First-principles data

Compound, Space group, Case, Method, Result, measured
rhombohedral Ga3AlAs3P, #160, -, GW (G0W0 from HSE06), calculated smallest direct gap 2.051 eV, -
Cd3PClI2, Pm, -, AM05, calculated smallest direct gap 1.284 eV, -
orthorhombic PbHgS2, #26, -, HSE03, calculated smallest direct gap 1.956 eV, -
Ag3PS4, Pmn21, -0.5% biaxial strain in the (100) plane, hybrid DFT (HSE06), calculated smallest direct gap 2.336 eV, "unstrained Ag3PS4 (Pmn21): optical gap 2.43 eV (at room temperature, by diffuse reflectance)"
rhombohedral K2CdSnI6, #146, "+2% biaxial strain in (0001), no Poisson relaxation", r2SCANh, calculated smallest direct gap 2.488 eV, -
YNbO4, F-43m, -, r2SCAN+D3(BJ), calculated smallest direct gap 5.343 eV, "YNbO4 (monoclinic fergusonite, C2/c): band gap 4.55 eV (powder, UV-vis diffuse reflectance)"
monoclinic sodium dititanate (Na2Ti2O5), #12, -, hybrid DFT (HSE06), calculated smallest direct gap 4.892 eV, -
triclinic lithium persulfide (LiS), #2, -, B1WC, calculated smallest direct gap 2.989 eV, -
orthorhombic Mg2Zn2STe3, #25, lattice fixed to that of Mg2Cd2STe3, PBEsol0+SOC, calculated smallest direct gap 2.338 eV, -
monoclinic Cu2SnO2, #15, -, DFT-PBEsol, calculated smallest direct gap 0.724 eV, -
monoclinic SnV2O6, #15, -, HISS+SOC, calculated smallest direct gap 1.495 eV; hole mass (harmonic mean over directions) 0.642 m_e, -
orthorhombic BeCdO2, #31, -, evGW0@r2SCAN, calculated smallest direct gap 3.008 eV, -
triclinic C7H7N5O2S, #2, P = 1.5 GPa, rVV10, calculated smallest direct gap 3.388 eV, -
tetragonal Zn3Se2Te, #119, "(1 0 0) facet, t_film = 6.1 Å", hybrid DFT (HSE06), calculated smallest direct gap 2.499 eV, -
trigonal H8TiN2F6, #164, -, rev-vdW-DF2, calculated smallest direct gap 4.820 eV, -
tetragonal BaCdSbF, #129, -, r2SCAN+rVV10, calculated smallest direct gap 0.549 eV, -
tetragonal Mg2HgZn2S5, #119, -, hybrid DFT (HSE06), calculated smallest direct gap 2.581 eV, -
rhombohedral AlBAs2, #160, -, TASK, calculated smallest direct gap 1.189 eV, -
monoclinic Be2F3I, #8, -, PBEsol+D3(BJ), calculated smallest direct gap 4.887 eV, -
trigonal RbPtO6Cl, #149, "ε_[0001] = -0.5%, uniaxial", AM05, calculated smallest direct gap 1.815 eV, -
tetragonal Rb2SeCl4Br2, #139, lattice fixed to that of Rb2SCl4Br2, hybrid DFT (HSE06), calculated smallest direct gap 3.222 eV; hole mass (harmonic mean over directions) 1.333 m_e, -
orthorhombic Ca3YNP2, #71, -, QSGW, calculated smallest direct gap 2.174 eV, -
LT-TiPtGe, -, "ε_[110] = +0.75%, uniaxial", B1WC, calculated smallest direct gap 2.677 eV, -
monoclinic PbSnSSe, #10, (010) in-plane biaxial strain of -1.6%, HSEsol+SOC, "calculated smallest direct gap 0.416 eV; energy relative to the unstrained cell 6.147 meV/atom; mean in-plane stress, positive in tension -2.253 GPa", -